Calculated properties

Formula, Symmetry, System, Functional, Remark, Result, lab value
Tl2ReBr2Cl4, I4/mmm, -, r2SCAN+rVV10, -, density of states effective mass for electrons 2.0 m_0; Nc at 300 K 7.2e+19 per cm³; E(next same-spin CB) − E(lowest CB) 0.03 eV; hole mass 2.6 m_0; hole DOS mass mdh 3.8 m_0; effective DOS Nv (T = 300 K) 1.8e+20 per cm³, -
cubic Ti3AuH3, "Pm-3n, No. 223", -, r²SCAN, -, intensity reflection coefficient at 450 nm 52 %; intensity reflection coefficient at 550 nm 56 %; intensity reflection coefficient at 633 nm 53 %; intensity reflection coefficient at 650 nm 54 %, -
C14H13AgF6N5P, P-1, -, HSE06, -, calculated Eg 3.12 eV, -
Ti2VNi9, P-6m2, -, r²SCAN, the magnetic order is undecided, magnetization M 0.08 μ_B/atom, -
tetragonal Li2BaAsP, "I4mm, No. 107", -, r²SCAN, -, m* of holes parallel to the (001) plane 0.63 m_0; c-axis hole effective mass 0.39 m_0, -
monoclinic MgZr2(10-11) surface, "C2/m, No. 12", 8.2 Å film, SevenNet-l3i5 (machine-learned potential), -, surface energy per unit area 0.81 J/m^2, -
calcium metaborate (101) [Pbcn]/La4O4Se3 (100) [Amm2] junction, -, -, r2SCAN+rVV10, -, W_sep 0.94 J/m^2; shortest nearest-neighbor distance across the interface 2.35 angstrom; interface dipole potential 0.82 eV, -
monoclinic Ti4W2Ga3C3, "C2/c, No. 15", -, r²SCAN, -, occupation n_4p per Ga atom 2.3; EF-referenced center of mass of the occupied Ga 4p partial DOS -3.29 eV; occupation n_2p per C atom 3.3; EF-referenced center of mass of the occupied C 2p partial DOS -4.73 eV, -
Ag2SrSnCl6, R3, -, PBEsol, -, elastic stiffness c33 35.81 GPa; elastic stiffness c44 6.91 GPa; νH 0.428; longitudinal sound velocity vl (polycrystalline) 3.251 km s⁻¹; polycrystalline shear wave velocity 1.155 km s⁻¹; elastic Debye temperature θD 131.0 K, -
tetragonal Hf2PdSb3, "P-4m2, No. 115", -, HSE06, -, ΔHf -0.62 eV per atom, -
orthorhombic Ba2PrGaS5(111) surface, "Fmmm, No. 69", -, r²SCAN, perhaps lowered by a distortion, surface energy per unit area 0.53 J/m^2, -
tetragonal Ti2IrNiCu2Al2, "P-4m2, No. 115", -, PBEsol, -, N(E) within ~0.2 eV of EF 0.645 states/eV per atom; Hill-averaged shear modulus GH 58.43 GPa; modulus of elasticity (Hill average) 158.1 GPa; elastic stiffness c11 292.5 GPa; elastic stiffness c12 78.06 GPa; elastic stiffness c13 162.9 GPa, -
orthorhombic EuAg2GeSe4, "I222, No. 23", -, r2SCAN+rVV10, -, magnetization M 0.00 μ_B/atom, -
hexagonal Nb2PdAl3(10-10) surface, "P6_3/mmc, No. 194", 4.5 Å film, PBEsol, -, calculated Eg 0.00 eV, -
cavoite (CaV3O7), -, -, r2SCAN+U shifted to the HSE06 gap, -, "refractive index na at 589 nm 2.12; n (E ∥ b, λ = 589 nm) 1.93; refractive index for 589 nm light polarised parallel to the c-axis 1.88", -
CsK3MgI6, R-3c, -, r²SCAN, -, magnetization M 0.00 μ_B/atom, -
211 MAX phase Hf2AlC, -, -, "the Boltzmann equation for a metal (r2SCAN, scaled by Ziman's formula, with PBEsol's spin-orbit correction)", -, phonon contribution to the resistivity at 77 K from Ziman's formula with the r2SCAN functional and any spin-orbit coupling (SOC) correction 2.24 micro-ohm cm, -
monoclinic AgGaSeS, "Cc, No. 9", at 300 K, r²SCAN, -, phonon thermal conductivity in the a direction inside one 100 nm grain 0.62 W/(m K); intragranular κ_lat along the b axis (grain size 100 nm) 0.57 W/(m K); κL along c in a single 100 nm grain 0.66 W/(m K), -
orthorhombic InI, "Cmcm, No. 63", -, r2SCAN+rVV10 shifted to the HSE06 gap, -, "calculated absorption onset relative to the band gap 0.24 eV; direct-transition absorption onset at α = 10 × 10⁴ cm⁻¹ 2.30 eV; linear absorption coefficient (direct transitions, 589 nm) 3.5 per μm; photovoltaic efficiency limit of a 0.5 μm film from direct optical transitions 23.3 %", -
orthorhombic Sc(SH)S, "Cmc2_1, No. 36", -, r2SCAN+rVV10, -, electron effective mass m* (in-plane) 0.87 m_0; density of states effective mass for electrons 1.7 m_0; Nc at 300 K 5.5e+19 per cm³; energy separation to the next conduction band 0.16 eV; hole mass 0.59 m_0; in-plane hole effective mass 0.41 m_0, -
gamma-Si3N4, "Fd-3m, No. 227", +3% uniaxial strain along [111], r²SCAN, -, a-axis lattice constant 7.798 angstrom; mass per unit volume 3.933 g cm⁻³; average nearest-neighbor distance ⟨dNN⟩ 1.816 angstrom; distance from nitrogen to the closest atom in its first coordination shell 1.778 angstrom; distance from N to its farthest first-shell neighbor 1.894 angstrom; mean transverse strain ε_trans -0.232 %, "unstrained Si3N4 (γ, Fd-3m): a = 7.8 Å (powder, X-ray diffraction); unstrained Si3N4 (γ, spinel, Fd-3m): density 4.03 g/cm³"
cubic RbLiSO4, "F-43m, No. 216", -, SevenNet-0 (machine-learned potential), -, cell volume per atom 17.0 A^3/atom, RbLiSO4 (P21/c): volume 15.06 Å³/atom (diffraction)
tetragonal Sr2Pd2Pt2P3, "I-4m2, No. 119", -, r²SCAN, "metallic, and in good metals electrons carry most of the heat", B/G ratio 2.41; longitudinal sound velocity vL 4.65 km s⁻¹; shear wave velocity 2.40 km s⁻¹; average sound velocity 2.69 km s⁻¹; Debye temperature 301 K; minimum lattice thermal conductivity 0.74 W/(m K), -
orthorhombic Mg2GaPN4, "Pmn2_1, No. 31", N(i), r2SCAN with HSE06 band edges, -, "ZPL position for hole capture by a center of charge -1 2.16 eV; lattice reorganization energy λ (h⁺ capture, initial q = -1) 0.93 eV; average vibrational quantum for hole capture by a center of charge -1 84 meV; lower limit of the Huang-Rhys parameter for hole capture at q = -1 11.0; classical energy barrier for hole capture by multiphonon emission at charge -1 0.41 eV; Eem (radiative h⁺ capture, initial charge -1) 1.23 eV", -